| Formula | Space group | Case | Method | Remark | Result | experimental value |
|---|---|---|---|---|---|---|
| F6 Fe4 O1 | P4₂/nmc, #137 | - | r2SCAN+U | - | vibrational entropy S_vib at T = 50 K 16 J/(mol K); vibrational entropy S_vib at T = 100 K 68 J/(mol K); vibrational entropy S_vib at T = 200 K 179 J/(mol K); vibrational entropy S_vib at T = 298 K 268 J/(mol K); vibrational entropy S_vib at T = 600 K 444 J/(mol K); vibrational entropy S_vib at T = 1000 K 582 J/(mol K) | - |
| Au1 Ga12 Y4 | Im3̄m, #229 | - | DFT (r2SCAN) | - | energy above the hull (EAH) 10 meV atom⁻¹; cohesive energy per atom 3.76 eV atom⁻¹; total density of states (TDOS) at EF 0.30 per eV per atom; γ_band 12.2 mJ/(mol K²); mass density 7.19 g cm⁻³; DFT+SOC formation energy -0.590 eV atom⁻¹ | - |
| Y2RhNiAl | - | (100) film, about 8 Å thick (on the ordered crystal's own axes) | PBEsol+DMFT | - | Sommerfeld coefficient γ 8.430 mJ/(mol K²) | - |
| Os1 P3 Ru2 Ti3 | Amm2, #38 | - | r2SCAN+rVV10, harmonic, at constant volume | - | CV(298 K) from r2SCAN harmonic phonons 198.9 J/(mol K) | - |
| Ba3Ga2Ge2 | Immm | - | DFT (r2SCAN) | - | energy above the hull (EAH) 0.0 meV atom⁻¹; cohesive energy per atom 3.47 eV atom⁻¹; total density of states (TDOS) at EF 0.33 per eV per atom; γ_band 5.46 mJ/(mol K²); mass density 5.29 g cm⁻³ | - |
| NaBa4Sb3O12 | Im-3m | - | DFT (r2SCAN) | - | isochoric heat capacity CV at T = 50 K 88 J/(mol K); isochoric heat capacity CV at T = 100 K 210 J/(mol K); isochoric heat capacity CV at T = 200 K 346 J/(mol K); isochoric heat capacity CV at T = 298 K 408 J/(mol K); isochoric heat capacity CV at T = 600 K 470 J/(mol K); isochoric heat capacity CV at T = 1000 K 488 J/(mol K) | - |
| Au1 In1 Pd6 | P6̄m2, #187 | - | DFT (r2SCAN) | - | energy above the hull (EAH) 24 meV atom⁻¹; cohesive energy per atom 4.07 eV atom⁻¹; total density of states (TDOS) at EF 1.08 per eV per atom; γ_band 20.40 mJ/(mol K²); mass density 12.5 g cm⁻³; DFT+SOC formation energy -0.271 eV atom⁻¹ | - |
| Er2 Ni2 Sn1 | Immm, #71 | - | PBEsol+DMFT | not the ground state | Sommerfeld coefficient γ 8.130 mJ/(mol K²) | - |
| Bi1 Hf2 Ni2 | P4/mbm, #127 | - | DFT (r2SCAN) | - | energy above the hull (EAH) 67 meV atom⁻¹; cohesive energy per atom 5.23 eV atom⁻¹; total density of states (TDOS) at EF 0.34 per eV per atom; γ_band 4.00 mJ/(mol K²); mass density 13 g cm⁻³; DFT+SOC formation energy -0.343 eV atom⁻¹ | - |
| AuInSn2 | P4/mmm | - | DFT (PBEsol) | - | frequency of the lowest Γ-point optical mode (negative values denote imaginary frequencies) 42.22 cm^-1; orientation-averaged linear thermal expansion coefficient αL(300 K) 25.07 ppm/K; thermodynamic Grüneisen parameter γth at 300 K 2.444; CP(T = 300 K) 105.40 J/(mol K); entropy at 298.15 K 226.12 J/(mol K) | - |
| xenotime-type LuPO₄ | - | - | PET-OMAD-S (machine-learned potential) | - | orientation-averaged linear thermal expansion coefficient αL(300 K) -0.374 ppm/K; linear thermal expansion coefficient perpendicular to the c axis at 300 K 0.710 ppm/K; c-axis coefficient of thermal expansion (CTE) at 300 K -2.542 ppm/K; thermodynamic Grüneisen parameter γth at 300 K -0.050; CP(T = 300 K) 103.92 J/(mol K); entropy at 298.15 K 110.94 J/(mol K) | linear thermal expansion coefficient = 6.2 10⁻⁶/K (zircon, 293 to 1273 K, dilatometer), linear thermal expansion coefficient = 6 10⁻⁶/K (in the basal plane, 298 to 1273 K, high-temperature powder XRD), linear thermal expansion coefficient = 7.2 10⁻⁶/K (along c, 298 to 1273 K, high-temperature powder XRD), heat capacity = 99.72 J/(mol K) (298.15 K, fit to adiabatic and drop calorimetry), standard entropy = 99.72 J/(mol K) (298.15 K, adiabatic calorimetry) |
| Pa1 Rb2 Te4 U1 | P2/m, #10 | - | r2SCAN+rVV10 | - | energy above the hull (EAH) 8 meV atom⁻¹; cohesive energy per atom 4.26 eV atom⁻¹; total density of states (TDOS) at EF 0.29 per eV per atom; γ_band 5.36 mJ/(mol K²); mass density 6.34 g cm⁻³; DFT+SOC formation energy -1.170 eV atom⁻¹ | - |
| ScNi6Si4 | P-6m2 | - | DFT (r2SCAN) | - | energy above the hull (EAH) 0.0 meV atom⁻¹; cohesive energy per atom 5.28 eV atom⁻¹; total density of states (TDOS) at EF 0.47 per eV per atom; γ_band 12.2 mJ/(mol K²); mass density 6.39 g cm⁻³ | - |
| ordered Sr₀.₅Ca₀.₅AuGa | P3̄m1, #164 | - | DFT (r2SCAN) | - | energy above the hull (EAH) 24 meV atom⁻¹; cohesive energy per atom 3.46 eV atom⁻¹; total density of states (TDOS) at EF 0.51 per eV per atom; γ_band 3.57 mJ/(mol K²); mass density 7.89 g cm⁻³; DFT+SOC formation energy -0.746 eV atom⁻¹ | - |
| Fe1 Ni8 Pt2 | C2/m, #12 | - | DFT (r2SCAN) | - | energy above the hull (EAH) 30 meV atom⁻¹; cohesive energy per atom 4.93 eV atom⁻¹; total density of states (TDOS) at EF 0.80 per eV per atom; γ_band 20.8 mJ/(mol K²); mass density 11.88 g cm⁻³; DFT+SOC formation energy -0.089 eV atom⁻¹ | - |
| orthorhombic ZrMo₂O₈ | - | - | DFT (r2SCAN) | - | vibrational entropy S_vib at T = 50 K 30 J/(mol K); vibrational entropy S_vib at T = 100 K 80 J/(mol K); vibrational entropy S_vib at T = 200 K 175 J/(mol K); vibrational entropy S_vib at T = 298 K 250 J/(mol K); vibrational entropy S_vib at T = 600 K 409 J/(mol K); vibrational entropy S_vib at T = 1000 K 541 J/(mol K) | ZrMo2O8 (cubic, Pa-3): standard entropy = 254.3 J/(mol K) (298.15 K, small chemical and phase impurities present) |